{"formula": "C6H3F2 (P-1, 22 atoms per cell, 150 K, diffraction)", "source": "lab-measured", "volume of the conventional unit cell [Å³]": 243.1}